DFT results

r²SCAN gives orthorhombic Fe$_{2}$O$_{3}$ [No. 61] a heat of formation of -1.7 eV/atom. Measurements on Fe2O3 (R-3c) find a formation enthalpy of -824.2 kJ/mol.

r²SCAN predicts that tetragonal LaPt$_{2}$InSi [No. 129] has a total DOS at the Fermi energy calculated with SOC of 0.60 per eV per atom.

HSE06 predicts that tetragonal Al$_{3}$P$_{2}$As [No. 119] (+1.5% (001) biaxial strain) has an average volume per atom of 22 A^3/atom.

r2SCAN+rVV10 gives CsTl2MgCl5 [Immm] an effective mass of electrons along the crystallographic c axis of 0.56 mₑ, an effective electron mass in the a direction of 0.97 mₑ and a m$_{e}$*[010] of 3.8 mₑ.

r2SCAN+rVV10 gives orthorhombic SiSe [No. 62] an interlayer sliding barrier of 10.21 meV/Å² and an interlayer sliding barrier (at the harder gap if there are two) of 10.21 meV/Å².

r²SCAN predicts that Sr2Ag3AuZn4 [P-4m2] has a principal component of the electric field gradient at the strontium site of 0.40 ×10²¹ V/m², a Sr quadrupolar asymmetry parameter η$_{Q}$ of 0.90, a magnitude of the Sr quadrupole coupling constant of 2.95 MHz and a highest NQR transition frequency for Sr of 0.457 MHz.

r2SCAN+rVV10 with HSE06 band edges gives antisite Al on the Li sublattice in tetragonal LiAlTe$_{2}$ [No. 122] a zero-phonon line energy E$_{ZPL}$ for capture of a hole by the defect with charge +1 of 1.75 eV, a relaxation energy for hole capture in charge state +1 of 0.54 eV, an average phonon energy ⟨ħω⟩ for hole trapping at a defect of charge +1 of 21 meV, a Huang–Rhys factor S (lower bound, hole capture, q = +1) of 25.1, a crossing-point barrier for nonradiative multiphonon hole capture by the center in charge state +1 of 0.68 eV and a vertical emission energy for radiative hole capture by the +1 state of 1.21 eV.

r2SCAN+U+rVV10 gives MgVI6 [R-3m] a ⟨q$_{Bader}$⟩(Mg) of 1.67 e, a ⟨q$_{Bader}$⟩(V) of 1.50 e and a ⟨q$_{Bader}$⟩(I) of -0.53 e.

PET-OMAD-S (machine-learned potential) gives Na3Ir3SeS5 [Cm] a Hill shear modulus of 36.50 GPa, an E$_{VRH}$ of 92.98 GPa, a maximum zone-centre phonon frequency ω$_{max}$ of the modelled cell of 353.6 1/cm, a formation energy referenced to the R$\bar{3}$m phases of NaIrS$_{2}$ and NaIrSe$_{2}$ of 6.232 meV atom⁻¹, a ν (Hill average) of 0.274 and a longitudinal wave velocity of the polycrystalline aggregate of 4.138 km/s.

r2SCAN+rVV10 predicts that the (10$\bar{1}$2) facet of hexagonal La$_{2}$PdAs$_{2}$ [No. 194] (top layer La, then a half-occupied layer of Pd and As) has an isotropic surface stress f (tensile positive) of 0.4 N/m.

r²SCAN predicts that Ca2Pd2Pt [Immm] has a heat of formation of -0.8 eV/atom.

r²SCAN gives Ag3Ga [Pm-3m] (+1.6% biaxial strain in the (111) plane, other dimensions held) a mean distance to the closest neighbouring atom of 2.897 Å, a shortest bond length from Ga to its first coordination sphere of 2.897 Å and a longest Ga–X distance (X = first-shell neighbor) of 2.928 Å.

r2SCAN with HSE06 band edges gives interstitial Be in BeS [R3m] (in the growth that favours it most) (remark: further charges may be stable) a defect formation energy at mid-gap of 2.31 eV.

HSE06 predicts that trigonal CsNaHgF$_{6}$ [No. 149] has a highest Hg on-site moment magnitude within atom-centered spheres of 0.60 μ_B and a highest F on-site moment magnitude within atom-centered spheres of 0.24 μ_B.

r²SCAN gives hexagonal Y$_{3}$Ni$_{2}$Cu$_{3}$ [No. 189] a heat of formation of -0.3 eV/atom.

r²SCAN predicts that tetragonal InPS$_{4}$ [No. 82] (at a temperature of 600 K) has a frequency at 50% cumulative lattice thermal conductivity for 100 nm grains of 43 1/cm and a frequency at 90% cumulative lattice thermal conductivity for 100 nm grains of 67 1/cm.

r²SCAN gives monoclinic La$_{8}$Sn$_{2}$Ge [No. 12] a ρ of 6.62 g/cm^3.

r²SCAN predicts that Ca2TiSe4 [Cm] has a heat of formation of -1.8 eV/atom.

revTPSS gives Cr2N [P63/mmc] an average volume per atom of 9 A^3/atom. Experiment gives Cr2N (P-31m) a volume of 9.97 Å³/atom (diffraction).

r2SCAN+rVV10 with HSE06 band edges predicts that the orthorhombic AuSn$_{4}$(110)/tetragonal AlGaAs$_{2}$(100) [zincblende (110)] contact (remark: this method failed a lab check: a barrier's change between two metals on one substrate) has an electron Schottky barrier of 1.07 eV and a hole Schottky barrier of 0.68 eV.

r2SCAN+rVV10 gives triclinic C$_{14}$H$_{34}$N$_{4}$O$_{4}$ [No. 2] a B/G of 2.55, a longitudinal acoustic velocity of 4.63 km/s, a v$_{t}$ of 2.35 km/s, a v$_{m}$ of 2.63 km/s, a θ$_{D}$ of 400 K and a minimal lattice thermal conductivity (k$_{min}$) of 1.4 W/mK.

PET-OMat-S (machine-learned potential) predicts that tetragonal Ta$_{4}$NiCo [No. 97] has a heat of formation of -0.2 eV/atom.

PBEsol gives ZnTaVO6 [P1] (+2% biaxial strain in the (001) plane) a lowest zone-centre optic mode frequency (negative when imaginary) of 64.01 1/cm, an average high-frequency dielectric constant of 3.942 and a directionally averaged long-wavelength refractive index of 1.985.

HSE06 + SOC gives tetragonal Ba$_{3}$In$_{2}$O$_{5}$Se [No. 123] an undoped thermopower S at 900 K with relaxation time inversely proportional to the DOS of -748 μV K⁻¹.